First-principles data

Rh (001)–Y2SiO5 (001) interface by r2SCAN+rVV10 → film–substrate separation 2.03 angstrom
antipolar orthorhombic O2Zr by GW (G0W0 from r2SCAN) → computed E_gap 5.72 eV [experimental value: O2Zr (P21/c): band gap 5.5 eV]
AcBiRb2Se4 (space group P2/m, no. 10) by r2SCAN+rVV10 → volume 33.8 Å³/atom
gamma-H4NBr (space group P4/nmm), +1.5% uniaxial strain along [100] by PBEsol+D3 → min. optical phonon freq. at Γ (imag. as negative) 77.63 cm^-1
BLi3N2 (space group P21/c, no. 14), boron vacancy, Δμ at the growth limit of lowest defect ΔHf by r2SCAN with HSE06 band edges (remark: further charges may be stable) → formation energy E_f of the defect with charge +3 for a Fermi level at the top of the valence band -2.10 eV, formation energy E_f of the defect with charge +2 for a Fermi level at the top of the valence band -1.76 eV, formation energy E_f of the defect with charge +1 for a Fermi level at the top of the valence band -0.43 eV, formation energy E_f of the defect with charge 0 for a Fermi level at the top of the valence band 2.20 eV, formation energy E_f of the defect with charge -1 for a Fermi level at the top of the valence band 5.12 eV
amorphous Al70Nb24La6 oxide by r2SCAN+rVV10 (remark: a learned potential made the glass) → mass density (ρ) 3.90 g/cm3
GaNiRh2 (space group Fm-3m, no. 225) by r2SCAN → ε2 at 3 eV excluding the intraband (Drude) term 13, ε2 at 5 eV excluding the intraband (Drude) term 6.1
Ag3Au2 (space group P-1) by r2SCAN → bulk modulus 122 GPa
B20Ni74Si6 metallic glass by r2SCAN (remark: a learned potential made the glass) → harmonic cV at 500 K 0.496 J g⁻¹ K⁻¹, harmonic cV at 600 K 0.505 J g⁻¹ K⁻¹
HfNiPt6 (space group P4/mmm, no. 123) by r2SCAN → NN Pt–Pt separation 2.75 angstrom, nearest-neighbour Ni–Pt distance 2.76 angstrom, nearest-neighbour Hf–Pt distance 2.79 angstrom
AgLaS3Sr (space group C2/m, no. 12) by r2SCAN+rVV10 → valence-band separation Ev1 − Ev2 0.39 eV
Ni15PdSb8Zr8 (space group P3m1, no. 156) by HSE12s → near-Fermi-level density of states (DOS, window half-width ≈ 0.4 eV) 0.448 states/eV per atom
AgAu3Zn (space group P-1, no. 2) by r2SCAN → N(EF) 0.26 per eV per atom
Cd5S2Se3 (space group R3m), (11-20) surface, 8.5 Å film by Stillinger-Weber (force field) → surface energy 0.82 J/m2
chalcopyrite MgSb2Sn, magnesium vacancy, Δμ at the growth limit of lowest defect ΔHf by r2SCAN+rVV10 with HSE06 band edges → midgap formation energy 1.32 eV
CuLa3Se7Sn (space group P63, no. 173) by r2SCAN+rVV10 → Cu quadrupolar coupling magnitude 36.5 MHz, highest nuclear quadrupole resonance frequency of copper 18.2 MHz, Vzz at the Sn nucleus -2.32 ×10²¹ V/m², EFG asymmetry parameter η at the Sn site 0.00
GeO8Ti3 (space group C222, no. 21), germanium self-interstitial by r2SCAN with HSE06 band edges (remark: further charges may be stable) → unpaired electron number in the q = +4 state 0.00, unpaired electron number in the q = +3 state 1, unpaired electron number in the q = +2 state 0.00
Mo3Ti4 (space group C2/m, no. 12) by PET-OMat-S (machine-learned potential) → volume 16.2 Å³/atom
AuRh2Y2 (space group P4/mbm, no. 127) by r2SCAN → occupation n_4d per Y atom 1.9, occupied Y 4d band center relative to the Fermi level -2.79 eV, occupation n_4d per Rh atom 8.5, occupied Rh 4d band center relative to the Fermi level -2.39 eV, occupation n_5d per Au atom 9.6, occupied Au 5d band center relative to the Fermi level -4.84 eV
CsS3U (space group Pm-3m, no. 221) by HSE06 → computed Eg^dir 1.54 eV
GeHg2P4Si (space group I-4, no. 82) by SCAN+rVV10 → formation energy -0.06 eV atom⁻¹
Ag3Ba2S6U (space group C2/m, no. 12) by r2SCAN+rVV10 → nearest-neighbour Ag–S distance 2.50 angstrom, nearest-neighbour U–S distance 2.57 angstrom, nearest-neighbour Ba–S distance 3.07 angstrom
PdGaF5 (space group Immm) by r2SCAN → computed Eg^dir 1.73 eV
KSnTl (space group C2/m, no. 12) by r2SCAN → NN Sn–Sn separation 2.91 angstrom, nearest-neighbour Tl–Sn distance 3.05 angstrom, nearest-neighbour K–Tl distance 3.59 angstrom
PbAt2, sheet by PET-MAD-S 1.6 (machine-learned potential) (remark: doubtful: it includes the strain energy of another functional's geometry) → formation energy -0.72 eV atom⁻¹
C2N4OY2 (space group C2/c, no. 15), for T = 300 K by r2SCAN → frequency ω at which the normalized cumulative κL reaches 50% 70 cm^-1, frequency ω at which the normalized cumulative κL reaches 90% 198 cm^-1
RbLuSe2 (0001)/AlAs (111)A heterointerface by r2SCAN+rVV10 with HSE06 band edges → valence-band offset (RbLuSe2 minus AlAs) 1.47 eV, conduction-band offset (RbLuSe2 minus AlAs) 2.14 eV
Hg3Se4Zn (space group I-42m, no. 121) by r2SCAN+rVV10 → calculated density 7.51 g/cm3, energy relative to competing phases 24 meV atom⁻¹, E_coh per atom 2.21 eV atom⁻¹, density of states at the Fermi level 0.00 per eV per atom
InLaMgY (space group F-43m, no. 216) by r2SCAN → N(EF) 0.71 per eV per atom
HgMg3N8Ti4 (space group P1, no. 1) by vdW-DF2 (remark: doubtful: it includes the strain energy of another functional's geometry) → formation energy -1.18 eV atom⁻¹
La2O6PdSc (space group C2/m, no. 12) by r2SCAN → C46 -20.5 GPa
In2Mg2Se5 (space group P-3m1, no. 164), for T = 300 K by r2SCAN+rVV10 → 100 × F_cubic/F_harmonic at classical thermal displacements 21, percentage contribution of four-phonon processes to the scattering of heat-carrying phonons 13, 100 × κC/(κP + κC) 4